First-principles data

Q: What does PET-OMAD-S (machine-learned potential) give for CaLaTe$_2$ (calcium lanthanum telluride) [#123]?
A: The incompressibility is 49 GPa.

Q: What does r2SCAN+rVV10 give for P-3m1 Ta2C(01-11) on Pnma Sn2S3(001) (remark: this method failed a lab check: work of separation)?
A: The interface separation energy is 1.99 J/m2.

Task: estimate the r2SCAN + spin-orbit coupling result for LiPb$_2$BrCl$_4$ [#12].
Answer: valence-band spin-splitting energy 0.00 meV, VB spin-splitting coefficient α 0.00 eV Å, spin splitting Δ$_{CB}$ 0.00 meV and spin-splitting coefficient α for conduction electrons 0.00 eV Å

Task: estimate the r²SCAN result for epsilon-VO(PO$_4$) [#9].
Answer: n for E ∥ (θ = 28° from z, φ = 0° from x) 1.974, n$_b$ 2.069 and n for E ∥ (θ = 62° from z, φ = 180° from x) 2.137

Q: What does r2SCAN shifted to the HSE06 gap give for Na$_2$Cr$_3$NbSe$_8$ (sodium chromium niobium selenide) [#10]?
A: The theoretical absorption onset relative to the band gap is 0.03 eV, the absorption threshold for vertical transitions at α = 10 μm⁻¹ is 1.04 eV, the α$_{direct}$ at λ = 589 nm is 17 per μm and the η$_{max}$ of an ideal 0.5 μm thick solar cell (direct transitions only) is 19.4 %.

Task: estimate the r²SCAN result for sodium deposited on Ga$_2$AsSb (001).
Answer: interface energy -0.93 J/m2

Task: estimate the r2SCAN shifted to the HSE06 gap result for KPdCmO$_3$ [#12].
Answer: theoretical absorption onset relative to the band gap 0.31 eV, absorption threshold for vertical transitions at α = 10 μm⁻¹ 3.41 eV, α$_{direct}$ at λ = 589 nm 0.00 per μm and η$_{max}$ of an ideal 0.5 μm thick solar cell (direct transitions only) 9.3 %

Q: What does r²SCAN give for ZrSnTe [I4/mmm]?
A: The electric field gradient V$_{zz}$ at Te is -3.05 ×10²¹ V/m² and the electric field gradient asymmetry η at the tellurium nucleus is 0.00.

Task: estimate the BSE on r2SCAN result for thenardite-type Ag$_2$SO$_4$.
Answer: linear dichroism in O K-edge XAS 0.62 Mb and redshift of the first oxygen K-edge peak from the conduction band onset by the Bethe-Salpeter equation -3.2 eV

Q: What does r2SCAN + spin-orbit coupling give for valence-band holes in Zr$_2$ON$_2$ [#1]?
A: The Seebeck coefficient at 300 K and a carrier concentration of 1e+18 cm⁻³ is 601 uV/K, the Seebeck coefficient at 300 K and a carrier concentration of 1e+19 cm⁻³ is 404 uV/K, the Seebeck coefficient at 300 K and a carrier concentration of 1e+20 cm⁻³ is 214 uV/K and the Seebeck coefficient at 300 K and a carrier concentration of 1e+21 cm⁻³ is 63 uV/K.

Q: What does HSE06 + spin-orbit coupling give for holes in AgSnF5 [C2/c] (remark: The holes are so heavy that they may hop rather than move in bands, which the calculation assumes)?
A: The maximum PF/τ at 300 K is 8.1 ×10¹⁰ W/(m K² s), the maximum PF/τ at 600 K is 8.5 ×10¹⁰ W/(m K² s) and the maximum PF/τ at 900 K is 8.0 ×10¹⁰ W/(m K² s).

Q: What does PBEsol give for Zn2Cd3Se2Te3 [Imm2] (at 2 GPa)?
A: The theoretical energy gap is 0.64 eV.

Q: What does r2SCAN+rVV10 with HSE06 band edges give for the K(i) defect in antifluorite K2PtCl6 [Fm-3m, no. 225] (remark: further charges may be stable)?
A: The PL band width W(300 K) for hole capture by the 0 state is 0.53 eV.

Task: estimate the r²SCAN result for intermetallic LaCu$_9$Zn$_3$ [#12].
Answer: reflectance at 450 nm 57 %, reflectance at 550 nm 63 %, reflectance at 633 nm 75 % and reflectance at 650 nm 76 %

Q: What does HSE06 + spin-orbit coupling give for valence-band holes in CsCeCuS$_3$ (cesium cerium copper sulfide) [#63]?
A: The Seebeck coefficient at 300 K and a carrier concentration of 1e+18 cm⁻³ is 581 uV/K, the Seebeck coefficient at 300 K and a carrier concentration of 1e+19 cm⁻³ is 384 uV/K, the Seebeck coefficient at 300 K and a carrier concentration of 1e+20 cm⁻³ is 193 uV/K and the Seebeck coefficient at 300 K and a carrier concentration of 1e+21 cm⁻³ is 76 uV/K.

Task: estimate the r2SCAN+rVV10 result for Y$_5$SiTe$_4$ [#87].
Answer: distance between the nearest yttrium and silicon atoms 2.79 Å and distance between the nearest yttrium and tellurium atoms 3.05 Å

Task: estimate the r2SCAN + spin-orbit coupling result for valence-band holes in ordered Mg$_{0.5}$Zn$_{0.5}$Te [#156].
Answer: maximum PF/τ at 300 K 5.7 ×10¹⁰ W/(m K² s), maximum PF/τ at 600 K 17 ×10¹⁰ W/(m K² s) and maximum PF/τ at 900 K 28 ×10¹⁰ W/(m K² s)

Q: What does r²SCAN give for LiErP4O12 [C2/c]?
A: The average net Bader charge per Li atom is 0.91 e, the average net Bader charge per Er atom is 2.38 e, the average net Bader charge per P atom is 3.89 e and the average net Bader charge per O atom is -1.57 e.

Task: estimate the r²SCAN result for intermetallic Sr$_3$Ag$_2$Sn [#65].
Answer: density of states at the Fermi energy including spin-orbit interaction 0.34 per eV per atom

Task: estimate the r2SCAN+rVV10 result for magnesium diboride (10$\bar{1}$0) grown on rubidium iodate (11$\bar{2}$0), fit 2 (remark: this method failed a lab check: work of separation).
Answer: interface separation energy 2.64 J/m2

Q: What does r2SCAN with HSE06's shift give for germanium-tellurium-selenium glass (49 at.% Ge, 28 at.% Te and 23 at.% Se) (remark: a learned potential made the glass; this method failed a lab check: Tauc gap, between like materials)?
A: The theoretical optical band gap (Tauc) is 0.419 eV.

Task: estimate the r²SCAN result for Na$_4$GaCl$_5$ (sodium gallium chloride) [#12].
Answer: energy above the ground-state hull 68 meV atom⁻¹, atomisation energy per atom 3.17 eV/atom and calculated density 2.42 g/cm3

Q: What does HSE06 give for a native Te interstitial (Te$_{\mathrm{i}}$) in InAlTe$_3$ (indium aluminum telluride) [#9] (remark: further charges may be stable)?
A: The E(0/2+) - E$_{VBM}$ is 0.25 eV, the E$_{CBM}$ - E(0/2+) is 1.36 eV, the E(2-/0) - E$_{VBM}$ is 1.58 eV and the E$_{CBM}$ - E(2-/0) is 0.02 eV.

Q: What does r²SCAN give for LaTaO$_4$ (lanthanum tantalum oxide) [#15]?
A: The volume per atom is 13.8 Å³ per atom.
As measured, LaTaO4 (Cmc21) has a volume of 13.70 Å³/atom (diffraction).